Simulation summary

Task: estimate the PBEsol result for MnRuAs4 (space group P2/m).
Answer: lowest ω_opt(Γ) (< 0 if imaginary) 118.1 1/cm

Q: What does GFN1-xTB (tight binding) give for In2Ga2BAs5 (space group I-4m2) (ε_[110] = +1.5%, uniaxial)?
A: The lowest ω_opt(Γ) (< 0 if imaginary) is -31.44 1/cm.

Q: What does PBEsol give for TiNbZn (space group Imm2)?
A: The lowest ω_opt(Γ) (< 0 if imaginary) is 163.8 1/cm, the electron-phonon coupling strength λ is 0.359 and the electron MFP at 300 K is 5.385 nm.

Task: estimate the PBEsol result for Cu3PS4 (space group I-42m).
Answer: lowest ω_opt(Γ) (< 0 if imaginary) 68.60 1/cm

Task: estimate the HSE06 result for CaRhNiSi2 (space group I-4m2) (ε_[110] = +1.2%, uniaxial).
Answer: lowest ω_opt(Γ) (< 0 if imaginary) 172.5 1/cm

Task: estimate the r2SCAN result for SrCaPt2Ga (space group Imm2).
Answer: lowest ω_opt(Γ) (< 0 if imaginary) 83.25 1/cm

Task: estimate the SevenNet-l3i5 (machine-learned potential) result for barium monoferrite (BaFe2S4).
Answer: lowest ω_opt(Γ) (< 0 if imaginary) 50.71 1/cm

Task: estimate the PBEsol result for half-Heusler TiCoSb ((001) in-plane biaxial strain of -0.75%).
Answer: lowest ω_opt(Γ) (< 0 if imaginary) 235.3 1/cm, orientation-averaged phonon thermal conductivity at 300 K 25.91 W m⁻¹ K⁻¹, κ_L perpendicular to c at 300 K 26.22 W m⁻¹ K⁻¹, phonon thermal conductivity along the c-axis at 300 K 25.28 W m⁻¹ K⁻¹ and average lattice thermal conductivity of the isotopically pure crystal at 300 K 26.54 W m⁻¹ K⁻¹
Experimentally, unstrained TiCoSb (F-43m) has a thermal conductivity of 25 W/(m K) (300 K). Experimentally, unstrained TiCoSb (half-Heusler, F-43m) has a thermal conductivity of 8.07 W/(m K) (300 K, lattice part, electronic part subtracted by Wiedemann-Franz law) and a thermal conductivity of 24 W/(m K) (298 K).

Task: estimate the r2SCAN result for Cs2Na2OIBr (space group I4mm).
Answer: lowest ω_opt(Γ) (< 0 if imaginary) 32.64 1/cm, average high-frequency dielectric constant 3.031, static refractive index n(0) averaged over directions 1.741 and birefringence (n_e − n_o) 0.089

Q: What does PBEsol give for BaSiTe3 (space group C2/m)?
A: The lowest ω_opt(Γ) (< 0 if imaginary) is 26.23 1/cm.

Task: estimate the MACE-MPA-0 (machine-learned potential) result for SrCu3Ga (space group I4mm).
Answer: lowest ω_opt(Γ) (< 0 if imaginary) 38.45 1/cm

Task: estimate the r2SCAN result for Cu3PSe4 (space group I-42m).
Answer: lowest ω_opt(Γ) (< 0 if imaginary) 54.37 1/cm

Q: What does r2SCAN give for Cu2InGaSe4 (space group I-42m)?
A: The lowest ω_opt(Γ) (< 0 if imaginary) is 56.84 1/cm.

Q: What does r2SCAN give for Ge2SnS2Se (space group P3m1) (remark: doubtful: it relaxed to a cell whose proportions differ from the given one's by over 8%)?
A: The lowest ω_opt(Γ) (< 0 if imaginary) is 45.13 1/cm, the average high-frequency dielectric constant is 16.63 and the static refractive index n(0) averaged over directions is 4.078.

Q: What does PET-MAD-S 1.6 (machine-learned potential) give for InGa2P2As (space group I-4m2) (under 2 GPa)?
A: The lowest ω_opt(Γ) (< 0 if imaginary) is 72.40 1/cm, the orientation-averaged phonon thermal conductivity at 300 K is 33.40 W m⁻¹ K⁻¹, the κ_L perpendicular to c at 300 K is 36.41 W m⁻¹ K⁻¹ and the average lattice thermal conductivity of the isotopically pure crystal at 300 K is 34.03 W m⁻¹ K⁻¹.

Task: estimate the PET-OMat-S (machine-learned potential) result for CoPt3 (space group Pm-3m).
Answer: lowest ω_opt(Γ) (< 0 if imaginary) 106.1 1/cm

Q: What does HSE06 give for SrAsH (space group P2_1/m)?
A: The lowest ω_opt(Γ) (< 0 if imaginary) is 62.56 1/cm.

Q: What does Stillinger-Weber (force field) give for Hg2ZnSe3 (space group P3m1) (under 4 GPa)?
A: The lowest ω_opt(Γ) (< 0 if imaginary) is 40.46 1/cm.

Q: What does r2SCAN give for Nb2MoO8 (space group P1) (+2.4% (001) biaxial strain, out-of-plane dimension fixed)?
A: The lowest ω_opt(Γ) (< 0 if imaginary) is 67.37 1/cm, the average high-frequency dielectric constant is 4.609 and the static refractive index n(0) averaged over directions is 2.147.

Task: estimate the EAM (force field) result for L12 Pt3Ag (space group Pm-3m) (-0.8% uniaxial strain along [001]).
Answer: lowest ω_opt(Γ) (< 0 if imaginary) 102.1 1/cm

Q: What does r2SCAN give for L12 Mn3Ge (space group Pm-3m)?
A: The lowest ω_opt(Γ) (< 0 if imaginary) is 182.1 1/cm.

Task: estimate the r2SCAN result for La6MoO12 (space group R-3) (under 2 GPa).
Answer: lowest ω_opt(Γ) (< 0 if imaginary) 85.93 1/cm, average high-frequency dielectric constant 4.605, static refractive index n(0) averaged over directions 2.146 and birefringence (n_e − n_o) -0.071

Q: What does PET-OMAD-S (machine-learned potential) give for Pb3Mg2Sn3S8 (space group Cm)?
A: The lowest ω_opt(Γ) (< 0 if imaginary) is 41.58 1/cm.

Q: What does MACE-MPA-0 (machine-learned potential) give for ε-Co3N (ε_[0001] = -0.75%, uniaxial)?
A: The lowest ω_opt(Γ) (< 0 if imaginary) is 107.6 1/cm.

Task: estimate the PBEsol result for Sn5S4Te (space group C2/m).
Answer: lowest ω_opt(Γ) (< 0 if imaginary) -26.88 1/cm

Q: What does SevenNet-0 (machine-learned potential) give for Cd6HfO8 (space group Fm-3m)?
A: The lowest ω_opt(Γ) (< 0 if imaginary) is 51.30 1/cm.

Q: What does PBEsol give for KNaLi2Se2 (space group P4mm)?
A: The lowest ω_opt(Γ) (< 0 if imaginary) is 92.11 1/cm, the absorption edge at α = 10 μm⁻¹ is 3.386 eV, the power reflection coefficient at 589 nm is 17.40 %, the optical constant n at 589 nm is 2.431, the extinction coefficient k at 589 nm is 0.006 and the optical constant n at 193 nm is 1.906.

Q: What does PBEsol give for LaLi4Ag2 (space group I4/mmm)?
A: The lowest ω_opt(Γ) (< 0 if imaginary) is 40.40 1/cm.

Q: What does r2SCAN give for Cs2AgAuTe2 (space group P-6m2)?
A: The lowest ω_opt(Γ) (< 0 if imaginary) is 30.83 1/cm.

Task: estimate the r2SCAN result for GaAsS4 (space group I-4).
Answer: lowest ω_opt(Γ) (< 0 if imaginary) 92.05 1/cm, orientation-averaged phonon thermal conductivity at 300 K 5.358 W m⁻¹ K⁻¹, κ_L perpendicular to c at 300 K 4.544 W m⁻¹ K⁻¹, phonon thermal conductivity along the c-axis at 300 K 6.987 W m⁻¹ K⁻¹ and average lattice thermal conductivity of the isotopically pure crystal at 300 K 5.399 W m⁻¹ K⁻¹

Task: estimate the HSE06 result for Ti (space group P6/mmm) (+1.5% uniaxial strain along [0001], other dimensions held).
Answer: lowest ω_opt(Γ) (< 0 if imaginary) 124.0 1/cm

Q: What does PET-OMat-S (machine-learned potential) give for CaMoSe4 (space group I4_1/a) (lattice parameters set to SrMoSe4 values)?
A: The lowest ω_opt(Γ) (< 0 if imaginary) is 24.91 1/cm.